Computed values

Sc2MgNb in Cmmm, #65 by DFT (r2SCAN) => absorption of a small sphere in water (400 to 700 nm) 18 μm²/μm³, absorption of a small sphere in water (700 to 1350 nm) 5.3 μm²/μm³
C11H12F2O4 in C2, #5 by r²SCAN+rVV10 => bulk over shear modulus 1.97, longitudinal sound speed 3.85 km/s, transverse sound speed 2.12 km/s, mean sound speed 2.36 km/s, Debye temperature 342 K, minimum lattice thermal conductivity 1.1 W/(m K)
KWF6 in Immm, #71 by r²SCAN+U => energy above hull 20 meV/atom, density 2.99 g/cm³
Li2BeSiTe4 in C2, #5 by DFT (r2SCAN) => volume 27.5 Å³ per atom
Hf3AlN in Cmcm, #63 by PBEsol with spin–orbit coupling => superconducting gap 0.017 meV, London penetration depth 60 nm, coherence length 3800 nm, Sommerfeld coefficient with phonon enhancement 7.9 mJ/(K² mol of formula units), states of both spins at Fermi level 0.50 per eV per atom, plasma energy 3.8 eV
Y5CSe4 in I4/m by DFT (r2SCAN) => electrons per atom (filled shells, Y 4d) 2.1, electrons per atom (filled shells, C 2p) 3.4, band centre from the Fermi level (filled shells, C 2p) -2.55 eV, electrons per atom (filled shells, Se 4p) 4.6, band centre from the Fermi level (filled shells, Se 4p) -4.99 eV
KCaAsO4 in Cmcm, #63 by hybrid DFT (HSE06) => computed band gap 5.76 eV
Cs2KPdF6 in I4/mmm, #139 by DFT (r2SCAN) => energy of formation -2.50 eV per atom
Ag3Pd3GaO8 in C2/m, #12 by DFT (r2SCAN) => field gradient Vzz (Ga) 6.51 ×10²¹ V/m², field gradient's asymmetry (Ga) 0.88, quadrupole coupling size (Ga) 26.9 MHz, highest NQR line (Ga) 15.1 MHz
ScAlCO in P63mc, #186, Sc antisite on the Al site (Sc_Al), Δμ at the growth limit of lowest defect ΔHf by r²SCAN with HSE06 band edges => formation energy with Fermi level in mid gap 1.08 eV
SnHg2MgTe4 in I-4, #82 by DFT (r2SCAN) => lowest optical phonon at the zone centre (negative if imaginary) 17.47 cm⁻¹
vanadium dioxide in C2/m, #12 by hybrid DFT (HSE06) => computed band gap 2.01 eV [measured: VO2 (monoclinic M1, P21/c): band gap 0.7 eV (approximate, insulating phase below 68 C)]
Nb2Se9 in C2/c by r²SCAN+D3(BJ) => computed smallest direct gap 0.877 eV
MgSnVF6 in P-31c, #163 by r²SCAN+U and HSE06 => electronic permittivity 2.56, ionic permittivity 10.7, refractive index 1.60, birefringence 0.013, reflectance below the gap 0.053, electronic polarisability 10.3 Å³ per formula unit
wurtz-stannite Cu2HgSiS4, p-type transport by r²SCAN with spin–orbit coupling (remark: The undoped crystal's own electrons and holes change the coefficient by 10 μV/K or more up to 10¹⁸ per cm³ at 600 K and up to 10¹⁹ at 900 K, and the second set's often at heavier doping and lower temperature too. Those values, of which some even have their sign reversed, hang on the gap, and on giving electrons and holes the same relaxation time. r2SCAN usually makes a gap too narrow. HSE06 gives these bands a gap of 1.64 eV) => Seebeck coefficient at 900 K (doping 1e+18 per cm³) -105 μV/K, Seebeck coefficient at 900 K (doping 1e+19 per cm³) 511 μV/K, Seebeck coefficient at 900 K (doping 1e+20 per cm³) 366 μV/K, Seebeck coefficient at 900 K (doping 1e+21 per cm³) 186 μV/K
bromoform (CHBr3) in P63, #173 by DFT (LDA) (remark: doubtful) => hole mass (harmonic mean over directions) 3.887 m_e
SrZnF4 in P21/c, #14 by DFT (r2SCAN) => mean electron mass 0.55 electron masses
NaCdAlF6 in P6322 by a hybrid's calculation of manganese's light (HSE06 ΔSCF on r²SCAN+U's structure, scaled to measurement) => energy of Mn²⁺'s emission 2.54 eV
CsGeB3O7 in Pna21, #33 by DFT (r2SCAN) => r2SCAN gap without the coupling 5.52 eV [measured: band gap 5.76 eV]
BaAgAuZn2 in Imm2, #44 by DFT (r2SCAN) => volume 23.0 Å³ per atom
marcasite-type RuSb2 in Pnnm, on the r2SCAN structure by mTASK => computed least direct gap 0.70 eV [measured: smallest direct gap 0.79 eV (orthorhombic marcasite-type, single crystal, along c, infrared reflectivity)]
Ni3GeO5 in P21, #4 by r²SCAN+U => net moment 0.22 μB per atom
SrRhAs in P63/mmc, #194 by PET-OMat-S (machine-learned potential) => lowest optical phonon at the zone centre (negative if imaginary) 58.38 cm⁻¹
Sr3Si2B6O16 in P-1, at 300 K by DFT (r2SCAN) => frequency below which heat is carried in 100 nm grains (50%) 82 cm-1, frequency below which heat is carried in 100 nm grains (90%) 356 cm-1